First-principles data

## NiPtAg4Cu10 (Pm)
r²SCAN results
lattice constant a: 4.592 angstrom
lattice parameter b: 2.693 angstrom
cell length c: 17.15 angstrom
density ρ: 10.37 g/cm3
average nearest-neighbor distance: 2.563 angstrom
conventional unit cell angle β: 94.48 deg

## Sr₅Tl₃ (Fmmm), Ga-for-Tl substitution (Ga_Tl) (10-fold site), substitution level 1/12
r²SCAN results
lattice constant a: 12.41 angstrom
lattice parameter b: 12.42 angstrom
cell length c: 16.24 angstrom
mean dopant-site bond length (CN = 10): 3.711 angstrom
ΔV/V (per-atom volumes): -0.618 %

## Ta₂NbSb (P4₂/mmc), Ti-for-Nb substitution (Ti_Nb), substitution level 1/8
r²SCAN results
lattice constant a: 5.285 angstrom
cell length c: 5.241 angstrom
mean dopant-site bond length (CN = 14): 3.058 angstrom
ΔV/V (per-atom volumes): -0.174 %

## Mg₂Ge₅ZnO₈ (P4mm), under 1.5 GPa
r²SCAN+rVV10 results
lattice constant a: 3.715 angstrom
cell length c: 15.18 angstrom
density ρ: 4.795 g/cm3
average nearest-neighbor distance: 2.017 angstrom
shortest bond length from O to its first coordination sphere: 1.895 angstrom
longest O–neighbour distance in the first coordination sphere: 2.117 angstrom

## MgAg₂SiTe₄ (I4̄2m)
HSE06 results
lattice constant a: 6.283 angstrom
cell length c: 12.70 angstrom
density ρ: 5.157 g/cm3
average nearest-neighbor distance: 2.632 angstrom
shortest bond length from Ag to its first coordination sphere: 2.785 angstrom
longest Ag–neighbour distance in the first coordination sphere: 2.785 angstrom

## W2N3 (P63/mmc), P substituting for N (3-fold site), 1 in 24
r²SCAN+rVV10 results
lattice constant a: 2.891 angstrom
cell length c: 15.55 angstrom
mean dopant-site bond length (CN = 3): 2.460 angstrom
ΔV/V (per-atom volumes): 1.240 %

## two-layer pseudowollastonite (CaSiO₃) (C2/c), Cr-for-Si substitution (Cr_Si) (site 2 of 2), substitution level 1/6
HSE06 results
lattice constant a: 11.94 angstrom
lattice parameter b: 6.938 angstrom
cell length c: 10.54 angstrom
mean dopant-site bond length (CN = 4): 1.751 angstrom
ΔV/V (per-atom volumes): 1.768 %

## Y₄AuZn (P4/mmm), ε_biax = +1.2% in the (001) plane
r²SCAN results
lattice constant a: 3.613 angstrom
cell length c: 12.50 angstrom
density ρ: 6.288 g/cm3
average nearest-neighbor distance: 3.083 angstrom
shortest bond length from Zn to its first coordination sphere: 3.072 angstrom
longest Zn–neighbour distance in the first coordination sphere: 3.072 angstrom

## BaCaZnIn (F-43m)
r²SCAN results
lattice constant a: 7.985 angstrom
density ρ: 4.665 g/cm3
average nearest-neighbor distance: 3.458 angstrom

## Sc₂RuIr (Fm3̄m)
r²SCAN results
lattice constant a: 6.398 angstrom
density ρ: 9.717 g/cm3
average nearest-neighbor distance: 2.771 angstrom

## SrGe2 (I41/amd)
r²SCAN results
lattice constant a: 4.616 angstrom
cell length c: 14.35 angstrom
density ρ: 5.059 g/cm3
average nearest-neighbor distance: 2.727 angstrom

## ZrRhAl₅ (P4/mmm)
r²SCAN results
lattice constant a: 4.177 angstrom
cell length c: 6.757 angstrom

## Ir₂ZnAl (P4/mmm), Ag-for-Ir substitution (Ag_Ir), substitution level 1/16
PBEsol results
lattice constant a: 2.991 angstrom
cell length c: 6.012 angstrom
mean dopant-site bond length (CN = 8): 2.644 angstrom
ΔV/V (per-atom volumes): 0.755 %

## Ti2Rh5Si (Pbam), Ta substituting for Ti, 25% Ta
r²SCAN results
lattice constant a: 5.384 angstrom
lattice parameter b: 10.48 angstrom
cell length c: 3.930 angstrom
mean dopant-site bond length (CN = 12): 2.731 angstrom
ΔV/V (per-atom volumes): 1.254 %

## YSH (P6₃/mmc), ε_biax = +2% in the (112̄0) plane
HSE06 results
lattice constant a: 3.800 angstrom
cell length c: 7.538 angstrom
density ρ: 4.360 g/cm3
average nearest-neighbor distance: 2.399 angstrom
shortest bond length from Y to its first coordination sphere: 2.167 angstrom
longest Y–neighbour distance in the first coordination sphere: 2.202 angstrom

## BaSi7P10 (P1), +0.8% biaxial strain in the (001) plane
HSE06 results
lattice constant a: 6.243 angstrom
lattice parameter b: 8.190 angstrom
cell length c: 8.154 angstrom
density ρ: 2.868 g/cm3
average nearest-neighbor distance: 2.294 angstrom
shortest bond length from P to its first coordination sphere: 2.190 angstrom
measured: BaSi7P10 (P1): a = 6.154, b = 8.042, c = 8.14 Å (single crystal, single-crystal X-ray diffraction, on the paper's own axes)

## Cr7Ga3 (C2/m), +3% uniaxial strain along [010]
PBEsol results
remark: doubtful
lattice constant a: 12.73 angstrom
lattice parameter b: 4.129 angstrom
cell length c: 5.031 angstrom
density ρ: 7.524 g/cm3
average nearest-neighbor distance: 2.441 angstrom
shortest bond length from Cr to its first coordination sphere: 2.370 angstrom

## Zr₈Al₄CN₃ (P3̄m1), Pb-for-Al substitution (Pb_Al) (site 2 of 2), substitution level 1/12
r²SCAN results
lattice constant a: 3.269 angstrom
cell length c: 28.96 angstrom
mean dopant-site bond length (CN = 12): 3.159 angstrom
ΔV/V (per-atom volumes): 0.653 %

## CeNi₂Al₃ (P6/mmm)
AM05 results
lattice constant a: 5.232 angstrom
cell length c: 4.003 angstrom
measured: a = 5.28, c = 4.04 Å (CaCu5 type superstructure)

## BaLaPd₂As₂ (P3̄m1)
PBEsol results
lattice constant a: 4.335 angstrom
cell length c: 8.661 angstrom
density ρ: 7.528 g/cm3
average nearest-neighbor distance: 2.767 angstrom

## MnS₂ (R3̄m), ε_biax = +3.6% in the (0001) plane
r²SCAN+rVV10 results
lattice constant a: 3.471 angstrom
cell length c: 18.22 angstrom
density ρ: 3.119 g/cm3
average nearest-neighbor distance: 2.369 angstrom
shortest bond length from S to its first coordination sphere: 2.369 angstrom
longest S–neighbour distance in the first coordination sphere: 2.369 angstrom
measured: unstrained MnS2 (Pa-3): density = 3.46 g/cm³

## MgCd₄S₂Se₃ (Imm2)
r²SCAN results
lattice constant a: 4.238 angstrom
lattice parameter b: 4.247 angstrom
cell length c: 29.84 angstrom
density ρ: 4.792 g/cm3
average nearest-neighbor distance: 2.569 angstrom
shortest bond length from Cd to its first coordination sphere: 2.557 angstrom

## Au₂CuSn₄ (C2/m), under 0.5 GPa
r²SCAN results
lattice constant a: 12.75 angstrom
lattice parameter b: 4.177 angstrom
cell length c: 7.064 angstrom
density ρ: 9.882 g/cm3
average nearest-neighbor distance: 2.694 angstrom
shortest bond length from Sn to its first coordination sphere: 2.702 angstrom

## CdTl₄P₄S (R3m), under 1.5 GPa
r²SCAN results
lattice constant a: 4.222 angstrom
cell length c: 51.65 angstrom
density ρ: 6.784 g/cm3
average nearest-neighbor distance: 2.567 angstrom
shortest bond length from S to its first coordination sphere: 2.592 angstrom
longest S–neighbour distance in the first coordination sphere: 2.593 angstrom